Calculated properties

When Se-site F in ordered ZnSe0.5S0.5 (P-4m2) is calculated with r2SCAN with HSE06 band edges, the (+1/−1) CTL above the VBM is 2.00 eV and the (+1/−1) CTL below the CBM is 0.75 eV. When samarium rhenium oxide (Sm2ReO5) (P4/n) (at 600 K) is calculated with r²SCAN, the phonon frequency at 50% of cumulative κ_lat (grain size 100 nm) is 55 1/cm and the phonon frequency at 90% of cumulative κ_lat (grain size 100 nm) is 397 1/cm. When rubidium sodium silver antimonide (RbNa2Ag3Sb2) (R-3m) is calculated with r2SCAN+rVV10, the first-order pressure coefficient of the electronic gap is -91.0 meV/GPa, the calculated V(dE_g/dV) is 2.50 eV, the calculated logarithmic volume derivative of the minimum direct bandgap is 2.50 eV and the inverse volume compressibility is 27.5 GPa. When ordered Mg0.5Cd0.5Te0.5Se0.5 (R3m) is calculated with HSE06 + SOC, the electrical conductivity per relaxation time σ/τ of the undoped material at 900 K is 0.00029 ×10¹⁸ per Ω m s. When Sc6Ni2Ru (Immm) is calculated with r²SCAN, the Sc-3d N(EF) per eV per Sc atom is 0.81, the Ni-3d N(EF) per eV per Ni atom is 0.29 and the Ru-4d N(EF) per eV per Ru atom is 0.20. We ran r²SCAN on CaNiN2 (P4/mmm) and found that its maximum atomic magnetic moment μ_max is 0.57 μ_B, its magnetic polarization J is 0.00 T and its energy of the lowest non-ferromagnetic order relative to the ferromagnetic state is -33 meV per magnetic atom. When In2Ga6Se7S (P3m1) (+0.5% biaxial strain in the (0001) plane) is calculated with PET-MAD-S 1.6+D3(BJ) (machine-learned potential), the E(ε) − E(0) is 0.438 meV per atom and the mean biaxial stress (tension positive) is 0.550 GPa. We ran r2SCAN+rVV10 on barium cerium zirconium sulfide (Ba3CeZrS6) (R-3c) and found that its atomic volume is 27 A^3/atom. When Ba2Pd6BAs (R-3m) is calculated with r²SCAN, the Im ε_inter at ħω = 0.5 eV is 72, the Im ε_inter at ħω = 0.75 eV is 40, the Im ε_inter at ħω = 1 eV is 19, the Im ε_inter at ħω = 1.25 eV is 13, the Im ε_inter at ħω = 1.5 eV is 11 and the Im ε_inter at ħω = 2 eV is 18. When Zr2Cu3AuAl2 intermetallic (P3m1) is calculated with r²SCAN, the average Zr Bader charge is 1.61 e, the average Cu Bader charge is -1.19 e, the average Au Bader charge is -2.13 e and the average Al Bader charge is 1.24 e. In the lab, ZrMo2 (Fd-3m) shows a shear modulus of 66.1 GPa (longitudinal and transverse sound velocities). When C15 ZrMo2 (Fd-3m) is calculated with optB86b-vdW, the polycrystalline shear modulus G is 58.2 GPa, the polycrystalline Young's modulus E is 159 GPa, the orientation-averaged Poisson's ratio is 0.366, the C11 is 265 GPa, the C12 is 165 GPa and the C13 is 165 GPa. When non-crystalline 59HfO2·41SiO2 is calculated with r2SCAN+rVV10 (remark: a learned potential made the glass), the mean Born effective charge of hafnium is 4.67 e, the mean Born effective charge of oxygen is -2.09 e and the mean Born effective charge of silicon is 3.51 e. When La3YAg4 intermetallic (P4/mmm) is calculated with r²SCAN, the real dielectric function ε1(633 nm) is -3.8 and the ε2 at 633 nm is 10. As measured, B4C (R-3m) has a static permittivity of 10 (rhombohedral). When rhombohedral boron carbide is calculated with RPBE, the static dielectric constant is 9. When NaFePO4 (Pnma) is measured, the refractive index is 1.695 (maricite, at 589 nm). We ran r2SCAN+U and HSE06 on sodium iron phosphate (Pnma) and found that its electronic part of the relative permittivity (εel) is 2.86, its ionic dielectric constant ε_ion is 7.60, its RI is 1.69, its double refraction is 0.023, its sub-bandgap reflectance is 0.066 and its αel is 7.10 Å³ per formula unit. We ran r2SCAN+rVV10 on Pnma Bi2S3(100) on Fdd2 Sr3As4(010) and found that its W_sep is 0.53 J/m^2 and its shortest nearest-neighbor distance across the interface is 2.78 angstrom.